First-principles data

Cu3(TeO3)2I2 [#12]
functional: r²SCAN+rVV10
average volume per atom: 19.0 A^3/atom

InAlSb2 [Pmm2]
functional: r2SCAN
average volume per atom: 32.2 A^3/atom

NbRhSi [#216]
functional: rSCAN
average volume per atom: 16.9 A^3/atom
experimental value: NbRhSi (Pnma): volume 14.48 Å³/atom (diffraction)

SrCoAl6 [P4/mmm]
functional: r2SCAN
average volume per atom: 18.9 A^3/atom